DFT-r2SCAN run on Si(111)/V3Si interface, with Cl segregated at the interface finished: interface energy = 0.43 J/m2
DFT-r2SCAN run on orthorhombic InNbTi2 (Cmcm, no. 63), (001) facet, 4.7 Å thick (remark: doubtful: the cells may differ in a second way, such as a distortion that only some of them made, so their differences needn't come from the stated change) finished: ⟨dNN⟩ = 2.713 Å, slab thickness between the outermost nuclei = 3.158 Å, closest atom–atom distance = 2.628 Å
PBE0 run on monoclinic ZrO2 (P21/c, no. 14), F_{i}-Sc_{Zr} complex (remark: Sc_Zr–F_i(0) can rearrange into a lower defect; the host may rearrange around Sc_Zr–F_i(0); Sc_Zr–F_i can rearrange into a lower defect) finished: E(0/2-) - E_VBM = 1.86 eV
r2SCAN+rVV10 run on orthorhombic SnO (Pmn21, no. 31) finished: length of lattice vector a = 3.313 Å, cell length b = 5.774 Å, lattice parameter c = 3.951 Å, density = 5.920 g/cc, ⟨dNN⟩ = 2.125 Å; vs experiment: SnO (tP4, P4/nmm): density 6.45 g/cm³
DFT (LDA) run on AsSeCl (P3m1) finished: softest optical mode frequency at q = 0 (negative if unstable) = 119.6 cm⁻¹
DFT-r2SCAN run on orthorhombic Zn5ZrSc2 (Amm2, no. 38) finished: unscreened free-carrier plasma energy ħω_p = 3.20 eV, minimum Drude plasma frequency over polarization directions = 2.66 eV, position of the lowest plasmon resonance = 14.03 eV, plasmonic quality factor −ε1/ε2 at 633 nm = 0.16, solar absorptance of an opaque sample = 43 %, VLT (10 nm film) = 29 %
DFT-r2SCAN run on orthorhombic Ba2SiO4 (Pnma) finished: electron DOS mass mde = 0.74 m₀, conduction band effective density of states Nc at room temperature = 1.6e+19 cm⁻³, ΔE to next CB = 0.17 eV, effective mass of holes = 3.9 m₀, mh* (DOS) = 9.4 m₀, valence-band effective DOS at room temperature = 7.2e+20 cm⁻³
DFT-r2SCAN run on orthorhombic Zn2Ge2PAs3 (Amm2, no. 38) finished: density = 5.006 g/cc, ⟨dNN⟩ = 2.383 Å, length of lattice vector a = 7.968 Å, cell length b = 7.903 Å, lattice parameter c = 11.20 Å
DFT-r2SCAN run on trigonal Zn2Ag2CaBa (P-3m1, no. 164) finished: Bader volume averaged over Ba sites = 30.7 Å^3, Bader volume averaged over Ca sites = 14.1 Å^3, Bader volume averaged over Ag sites = 30.1 Å^3, Bader volume averaged over Zn sites = 23.9 Å^3
a learned potential run on amorphous Si47La44Mg9 oxynitride with 18% N finished: density = 4.586 g/cc, total atom concentration = 69.913 atoms/nm³, mean cationic coordination number = 5.520
DFT-r2SCAN run on hexagonal RuBaO3 (P63/mmc, no. 194) finished: largest local moment = 0.65 Bohr magnetons, magnetization = 0.00 T, energy gain of the FM state over the most stable alternative spin configuration = -19 meV per magnetic atom; vs experiment: RuBaO3 (3C cubic perovskite, Pm-3m): saturation moment per atom 0.16 μB
DFT-r2SCAN run on ScZn2Al (Ama2) finished: L* (CIELAB colour) = 81, redness (a*) = 0.00, b* = 2, chroma in the CIE L*a*b* colour space = 2